{"formula": "In₂TiOF₄", "sg": "Pnma", "xc": "HSE", "calculated VBM–CBM gap [eV]": 2.40}
{"formula": "rock salt strontium selenide", "sg": "Fm-3m", "case": "uniaxial ε_[110] = -2.4%, ε⊥ = 0", "xc": "revPBE", "calculated VBM–CBM gap [eV]": 2.28, "experiment": "unstrained SrSe (Fm-3m): band gap 3.81 eV (single crystal, optical spectra)"}
{"formula": "yttrium disilicide", "sg": "I4/mmm", "xc": "r²SCAN", "calculated VBM–CBM gap [eV]": 0.00, "experiment": "YSi2 (phase not stated): band gap 0 eV (metallic, no gap)"}
{"formula": "Cu2TiAl", "sg": "P4/mmm", "case": "no spin", "xc": "r²SCAN", "calculated VBM–CBM gap [eV]": 0.00}
{"formula": "Ba₂Mn₃P₂O₂", "sg": "I4/mmm", "xc": "r2SCAN+rVV10", "calculated VBM–CBM gap [eV]": 0.00}
{"formula": "technetium trioxide", "sg": "P4/nmm", "xc": "r²SCAN", "calculated VBM–CBM gap [eV]": 0.00}
{"formula": "ordered Ga₀.₅Al₀.₅As", "case": "(11-20) slab, ~8 Å thick ({110} of the parent cubic lattice), outermost As replaced by P", "xc": "HSE06@PBE", "calculated VBM–CBM gap [eV]": 1.80}
{"formula": "Mn₃GeN", "sg": "I4/mcm", "xc": "r²SCAN", "calculated VBM–CBM gap [eV]": 0.00}
{"formula": "MnWI6", "sg": "R-3", "xc": "r2SCAN+U+rVV10", "calculated VBM–CBM gap [eV]": 0.00}
{"formula": "strontium oxide", "sg": "P6₃/mmc", "xc": "HSE", "calculated VBM–CBM gap [eV]": 4.68, "experiment": "SrO (Fm-3m): band gap 6.0 eV"}
{"formula": "thorium germanate", "sg": "I4₁/a", "xc": "HSE", "calculated VBM–CBM gap [eV]": 6.02}
{"formula": "Ca₄MgSe₃F₄", "sg": "R-3m", "xc": "HSE", "calculated VBM–CBM gap [eV]": 3.67}
{"formula": "V3SiO6", "sg": "P-1", "xc": "r2SCAN+U", "calculated VBM–CBM gap [eV]": 0.76}
{"formula": "SbNbSe4", "sg": "P2/m", "case": "sheet, 1 layer", "xc": "PBE+D3(BJ)", "calculated VBM–CBM gap [eV]": 0.00}
{"formula": "Na₄FeI₆F", "sg": "F-43m", "xc": "r2SCAN+U", "calculated VBM–CBM gap [eV]": 1.00}
{"formula": "ordered Sc₀.₅In₀.₅N", "sg": "P3m1", "xc": "WC", "calculated VBM–CBM gap [eV]": 1.46}
{"formula": "AgCd₂InSe₄", "sg": "Pc", "xc": "HSE", "calculated VBM–CBM gap [eV]": 1.22}
{"formula": "Tl₆MgO₄", "sg": "R3", "xc": "HSE", "calculated VBM–CBM gap [eV]": 1.40}
{"formula": "zinc selenide", "xc": "r²SCAN", "calculated VBM–CBM gap [eV]": 1.94, "experiment": "band gap 2.7 eV (bulk)"}
{"formula": "aluminum orthoborate", "sg": "C2/m", "xc": "HSE", "calculated VBM–CBM gap [eV]": 8.32}
{"formula": "SrSn(PO₄)₂", "sg": "C2/c", "xc": "HSE", "calculated VBM–CBM gap [eV]": 5.86, "experiment": "SrSn(PO4)2 (phase not stated): optical gap 3.76 eV (UV absorption edge, UV-Vis absorption)"}
{"formula": "stishovite (SiO2)", "sg": "P42/mnm", "case": "at 8 GPa", "xc": "GW (G₀W₀@PBE)", "calculated VBM–CBM gap [eV]": 8.42, "experiment": "SiO2 (P42/mnm) at ambient pressure: optical gap 8.75 eV (single crystal, 290 K, optical absorption threshold)"}
{"formula": "TlNdO₂", "sg": "Fd-3m", "xc": "HSE", "remark": "4f levels left out", "calculated VBM–CBM gap [eV]": 2.44}
{"formula": "LaNi₂ZnAl₄", "sg": "Immm", "xc": "GGA-PBEsol", "calculated VBM–CBM gap [eV]": 0.00}